DFT results

formula	symmetry	case	functional	remark	computed band-gap energy [eV]	lab value
cubic YPt₄Ge₁₂ (yttrium platinum germanide)	#204	-	DFT (PBEsol)	-	0.0	-
monoclinic Na₂LiScO₂(N₃)₂	#12	-	r2SCANh	-	4.5	-
orthorhombic DySBr	#59	-	HSE06 hybrid DFT	4f levels left out	3.8	-
tetragonal Na₂BaAg₂Se₃ (sodium barium silver selenide)	#115	-	HSE06 hybrid DFT	-	1.6	-
TiO₂-II	#60	-0.8% uniaxial strain along [001]	DFT (PBEsol)	-	2.7	TiO2 (Pbcn): band gap = 3.18 eV (powder, nanostructure, valence-loss EELS and UV-VIS diffuse reflectance)
tetragonal SrCu₂O₂ (strontium copper oxide)	#141	-	DD-r2SCANH with spin-orbit coupling	-	3.5	band gap = 3.3 eV
tetragonal intermetallic YMn₈Al₄	#119	-	r2SCAN meta-GGA	-	0.0	-
orthorhombic RbCuSe (rubidium copper selenide)	#63	-	HSE06 hybrid DFT	-	2.6	-
rhombohedral Rb₃Sb₇ (rubidium antimonide)	#160	-	HSE06 hybrid DFT	-	1.1	-
B1 LaN	-	-	HSE06 hybrid DFT	-	0.8	-
tetragonal NaBiV₂O₆ (sodium bismuth vanadium oxide)	#99	-	r2SCAN+rVV10	-	0.9	-
hexagonal Li₃As (lithium arsenide)	#194	-	GW (G0W0 from PBE)	-	1.3	-
hexagonal Zr₃Si₃N₈	#174	on the lattice of Ge3Si3N8	WC	-	1.0	-
orthorhombic SnGeCl₄	#38	-	DD-r2SCANH with spin-orbit coupling	-	2.2	-
orthorhombic HfPI	#59	-	HSE06 hybrid DFT	-	0.7	-
Janus SnSSe	P3m1	+3% biaxial strain in the (0001) plane, other dimensions held	HSE06 hybrid DFT	-	1.4	SnSSe (alloy, P-3m1): band gap = 1.59 eV (nanostructure, diffuse reflectance)